Simulation summary

formula; symmetry; system; method; result; experiment
Ru7B3; P63mc, #186; -; r2SCAN; "constant-volume heat capacity at 50 K 41 J/(mol K); constant-volume heat capacity at 100 K 113 J/(mol K); constant-volume heat capacity at 200 K 181 J/(mol K); constant-volume heat capacity at 298 K 210 J/(mol K); constant-volume heat capacity at 600 K 238 J/(mol K); constant-volume heat capacity at 1000 K 245 J/(mol K)"; -
LaPO4; P21/c; -; r2SCAN; "constant-volume heat capacity at 50 K 17.4 J/(mol K); constant-volume heat capacity at 100 K 46.8 J/(mol K); constant-volume heat capacity at 200 K 81.0 J/(mol K); constant-volume heat capacity at 298 K 101.4 J/(mol K); constant-volume heat capacity at 600 K 130.8 J/(mol K); constant-volume heat capacity at 1000 K 142.2 J/(mol K)"; heat capacity = 101.3 J/(mol K) (298 K, calorimetry)
half-Heusler titanium nickel stannide (TiNiSn); -; -; r2SCAN; "vibrational contribution to the entropy at 50 K 5.4 J/(mol K); vibrational contribution to the entropy at 100 K 23.4 J/(mol K); vibrational contribution to the entropy at 200 K 60.0 J/(mol K); vibrational contribution to the entropy at 298 K 86.4 J/(mol K); vibrational contribution to the entropy at 600 K 136.5 J/(mol K); vibrational contribution to the entropy at 1000 K 174.3 J/(mol K)"; -
Au3ZnSb2; I4/mmm, #139; -; r2SCAN; "energy above the convex hull 111 meV/atom; energy of cohesion 2.81 eV/atom; electronic density of states at the Fermi level N(EF) 0.41 per eV per atom; unrenormalized Sommerfeld coefficient γ0 5.82 mJ/(mol K²); D_calc 11.38 g/cm³; formation energy E_f calculated with spin–orbit coupling (SOC) -0.006 eV/atom"; -
C54-titanium disilicide (TiSi2); -; -; r2SCAN, harmonic, at constant volume; CV(298 K) from r2SCAN harmonic phonons 63.9 J/(mol K); heat capacity = 65.5 J/(mol K) (298.15 K)
AuTa2S4; Imm2, #44; -; r2SCAN; "energy above the convex hull 21 meV/atom; energy of cohesion 5.46 eV/atom; electronic density of states at the Fermi level N(EF) 0.46 per eV per atom; unrenormalized Sommerfeld coefficient γ0 7.56 mJ/(mol K²); D_calc 7.65 g/cm³; formation energy E_f calculated with spin–orbit coupling (SOC) -0.998 eV/atom"; -
Co5Ir; P4/mmm, #123; -; PBEsol+DMFT; electronic specific-heat coefficient γ 74.82 mJ/(mol K²); -
hafnium(IV) silicate (HfSiO4); I41/amd, #141; -; r2SCAN, quasi-harmonic to first order, at constant pressure, with the electrons' part, if any; Cp(300 K) from r2SCAN 100.2 J/(mol K); -
V3In; Pm-3n, #223; at 6 gigapascals; PBEsol+DMFT; electronic specific-heat coefficient γ 32.284 mJ/(mol K²); -
CsRbAlF6; P3m1; -; r2SCAN; "energy above the convex hull 62 meV/atom; energy of cohesion 4.22 eV/atom; electronic density of states at the Fermi level N(EF) 1.15 per eV per atom; unrenormalized Sommerfeld coefficient γ0 24.39 mJ/(mol K²); D_calc 3.94 g/cm³"; -
Pd5AgSi; P4/mmm; -; r2SCAN; "energy above the convex hull 21 meV/atom; energy of cohesion 4.36 eV/atom; electronic density of states at the Fermi level N(EF) 0.34 per eV per atom; unrenormalized Sommerfeld coefficient γ0 5.60 mJ/(mol K²); D_calc 10.29 g/cm³"; -
La3Pt5Zn6; Pmmn; -; r2SCAN; "energy above the convex hull 21 meV/atom; energy of cohesion 4.36 eV/atom; electronic density of states at the Fermi level N(EF) 0.54 per eV per atom; unrenormalized Sommerfeld coefficient γ0 17.8 mJ/(mol K²); D_calc 11.1 g/cm³; formation energy E_f calculated with spin–orbit coupling (SOC) -0.842 eV/atom"; -